Computed values

rutile TiO2 | LDA (VWN) | theoretical energy gap: 1.83 eV; vs lab value: band gap 3.02 eV (rutile, direct)
WO2Cl2 (space group #44) | HSE06 hybrid DFT | theoretical energy gap: 2.89 eV; vs lab value: WO2Cl2 (Cc): band gap 2.8 eV (UV-vis diffuse reflectance)
Tl2CaO2 (space group P-3m1) | r2SCAN+rVV10 | theoretical energy gap: 2.11 eV
Ag3Fe (space group #221) | GGA-PBE (remark: not the ground state) | theoretical energy gap: 0.00 eV
MgK2SiS4 (space group #121) | HSE06 hybrid DFT | theoretical energy gap: 4.87 eV
Be3(BO3)F3 (space group Cmc21) | DD-r2SCANH | theoretical energy gap: 12.29 eV
LiLaInGa5 (space group P4/mmm) | GGA-PBEsol | theoretical energy gap: 0.00 eV
Pt3S2Cl2 (space group #71) | an optimally tuned hybrid with spin-orbit coupling | theoretical energy gap: 1.78 eV
Cd4Br3Cl5 (space group #6) | HSEsol | theoretical energy gap: 4.30 eV
half-Heusler IrMnSb | r2SCAN meta-GGA | theoretical energy gap: 0.00 eV
Ta2RuCu (space group P4mm) | r2SCAN meta-GGA | theoretical energy gap: 0.00 eV
AgYTe2 (space group #156) | HSE06 hybrid DFT | theoretical energy gap: 1.72 eV